First-principles data

When trigonal YMgCl<sub>4</sub> (space group P-3m1, trigonal) is calculated with HSE, the calculated bandgap energy is 1.10 eV.
When monoclinic Re<sub>2</sub>NS<sub>2</sub>Cl<sub>11</sub> (space group C2/c, monoclinic) is calculated with HSE, the calculated bandgap energy is 2.08 eV.
When 1T-germanium(II) iodide (after r2SCAN+rVV10 structural relaxation) is calculated with r2SCANh, the calculated bandgap energy is 2.68 eV. In experiments on GeI2 (P-3m1), the band gap is 2.59 eV (optical measurement).
When hexagonal ScHCl<sub>2</sub> (space group P6<sub>3</sub>/mmc, hexagonal) is calculated with HSE, the calculated bandgap energy is 4.17 eV.